Computed values

| crystal | space group | system | method | remark | result | measured |
|---|---|---|---|---|---|---|
| beta-SnSe | Cmcm | Li on Sn's site | HSE06 | By its imaginary polar vibration the perfect crystal would distort at 0 K, and these numbers are for the undistorted form | transition level above valence band (0/-1) 0.00 eV; transition level below conduction band (0/-1) 0.48 eV | - |
| Ni5Ga2Al | #65 | - | r2SCAN | - | mean Bader charge (Ni) -0.52 e; mean Bader charge (Ga) 0.33 e; mean Bader charge (Al) 1.94 e | - |
| P-3m1 CaCd2P2(10-11) on Cmcm La3TaO7(110) | - | - | r2SCAN+rVV10 | - | work of separation 0.894 J/m²; shortest distance across 2.16 Å; interface dipole 1.87 eV | - |
| LiTbSe2 | #166 | Li_{i} defect | HSE06 | 4f levels left out | transition level above valence band (+1/0) 2.29 eV; transition level below conduction band (+1/0) 0.02 eV | - |
| Zr3Co2Ge3 | #63 | - | r2SCAN | - | volume 16.4 Å³/atom | - |
| Nb3VCrN5 | #160 | - | MS0 | - | net moment 0.41 μB/atom | - |
| MgTa3Ru4 | Pmmm | - | r2SCAN | - | shear modulus 110 GPa; Young's modulus 285 GPa; Poisson ratio 0.30; density 13.1 g/cm³; hydrostatic bulk modulus 237 GPa; universal anisotropy index 0.04 | - |
| Bi3Sb2Se | #164 | - | r2SCAN | - | density of states within about 0.2 eV of the Fermi level 0.611 states/eV per atom | - |
| C6H7BrO4 | P21 | - | r2SCAN+rVV10 | - | volume 10.2 Å³/atom | volume 10.81 Å³/atom (173 K, diffraction) |
| K5SiN3 | #11 | - | r2SCAN | - | energy of formation -0.41 eV/atom | - |
| Cs2KPdF6 | I4/mmm | - | r2SCAN shifted to the HSE06 gap | - | refractive index at 589 nm (across c) 1.60; refractive index at 589 nm (along c) 1.59 | - |
| Ca2CoNbO6 | #14 | - | r2SCAN+U | - | electron mass (at 11° from a) 0.76 m_e; electron mass (along b) 0.77 m_e; electron mass (at 11° from the normal to the ab plane) 0.86 m_e | - |
| cubic GaP(110) on a rhombohedral BaTiO3(11-20) substrate | - | - | r2SCAN+rVV10 with HSE06 band edges | - | valence offset (film less substrate) 3.34 eV; conduction offset (film less substrate) 1.88 eV | - |
| CaMn2ZrO6 | #146 | - | r2SCAN+U | - | effective density of valence states at 300 K 6.8e+19 per cm³; distance to the next valence band of its spin 0.26 eV; distance to the valence top of the other spin 1.95 eV | - |
| Cr2In | #139 | - | HSE06 | - | density of states within about 0.2 eV of the Fermi level 0.470 states/eV per atom; mean Fermi velocity 5.236 10⁵ m/s; shear modulus (Hill average) 110.8 GPa; Young's modulus (Hill average) 275.4 GPa; elastic constant C11 348.3 GPa; elastic constant C12 100.2 GPa | - |
| Ag6Al | #148 | - | r2SCAN | - | volume 16.9 Å³/atom | - |